Calculated properties

Q: What does r²SCAN+U give for Li₅Fe₅Si₇O₂₄ (No. 1)?
A: The electron effective mass for density of states calculations is 14 m_e, the effective density of states in the conduction band at 300 K is 1.3e+21 cm⁻³, the ΔE to next CB (same spin) is 0.14 eV, the separation between the spin-up and spin-down conduction band minima is 0.17 eV, the hole mass is 7.6 m_e and the hole DOS effective mass is 4.4 m_e.

Task: estimate the BLYP result for B1 CrN (remark: in the listed cell's axes, as a mean over any domains of the calculated Pmmn structure).
Answer: stiffness matrix element C11 472 GPa, stiffness matrix element C12 108 GPa, stiffness matrix element C13 108 GPa, stiffness matrix element C33 472 GPa, stiffness matrix element C44 125 GPa and stiffness matrix element C66 125 GPa
When CrN (Fm-3m) is measured, the C11 is 540 GPa (film, X-ray diffraction strain analysis of a polycrystalline coating).

Task: estimate the DFT (r2SCAN) result for LaYIrGa (No. 38).
Answer: unscreened free-carrier plasma energy ħω_p 3.63 eV, smallest principal Drude plasma energy ħω_p 2.55 eV, position of the lowest plasmon resonance 12.87 eV, −ε′/ε″ (633 nm) 0.08, absorptance averaged over the solar spectrum in the opaque limit 43 % and luminous transmittance of a 10 nm thick film 27 %

Q: What does BEEF-vdW give for CsCl-type CsI (Pm-3m)?
A: The E_f is -1.6 eV/atom.
As measured, it has a formation enthalpy of -336.7 kJ/mol (B2, 298 K).